DFT results

* KNi2Se2 (I4/mmm), at 12 GPa: PBEsol+DMFT γel 14.470 mJ/(mol K²); vs lab value: KNi2Se2 (I4/mmm): Sommerfeld coefficient 44 mJ/(mol K²) (with a mass enhanced only at low temperatures, from 2 to 10 K, by heat capacity, on a powder)
* Mg₂NiAl (P6₃/mmc, No. 194), uniaxially strained by +0.75% along [11̄00]: PBEsol+DMFT γel 3.496 mJ/(mol K²)
* MgGaAlTe2Se2 (P1): r2SCAN+rVV10 vib. entropy (50 K) 39.2 J/(mol K), vib. entropy (100 K) 98.0 J/(mol K), vib. entropy (200 K) 189.0 J/(mol K), vib. entropy (298 K) 252.0 J/(mol K), vib. entropy (600 K) 369.6 J/(mol K), vib. entropy (1000 K) 457.8 J/(mol K)
* A15 Nb₃Ir: PET-OMAD-S (machine-learned potential) lowest optical phonon frequency at Γ (imaginary shown as negative) 107.9 cm^-1, mean coefficient of linear thermal expansion at T = 300 K 6.408 10⁻⁶/K, Grüneisen parameter at 300 K 1.666, heat capacity at constant pressure (300 K) 96.56 J/(mol K), absolute entropy at 298.15 K 143.04 J/(mol K)
* ordered Ga₀.₂₅Al₀.₇₅ (I4/mmm, No. 139): r2SCAN energy above the convex hull 54 meV atom⁻¹, atomization energy per atom 3.35 eV atom⁻¹, electronic DOS g(EF) 0.37 per eV per atom, band-structure Sommerfeld coefficient γ_band 0.86 mJ/(mol K²), mass density 3.87 g/cm³
* BaCo₂Ge₂ (I4/mmm, No. 139): r2SCAN+DMFT at 600 K with a fixed double counting DMFT magnetic-ion character of the band-edge states (lesser of the two edge values, 0 if there is no gap or a broad band defines it) 0.00 %, electronic heat capacity coefficient by DMFT 10.05 mJ/(mol K²)
* Ta2V4Ga3C3 (C2/c): r2SCAN energy above the convex hull 0.0 meV atom⁻¹, atomization energy per atom 6.08 eV atom⁻¹, electronic DOS g(EF) 0.55 per eV per atom, band-structure Sommerfeld coefficient γ_band 15.5 mJ/(mol K²), mass density 8.97 g/cm³, DFT+SOC formation energy -0.584 eV atom⁻¹
* C₂₈H₁₂F₂I₂N₄S₁₂ (P1̄, No. 2): r2SCAN+rVV10 energy above the convex hull 403 meV atom⁻¹, atomization energy per atom 4.92 eV atom⁻¹, electronic DOS g(EF) 0.10 per eV per atom, band-structure Sommerfeld coefficient γ_band 13.8 mJ/(mol K²), mass density 2.15 g/cm³, DFT+SOC formation energy 0.157 eV atom⁻¹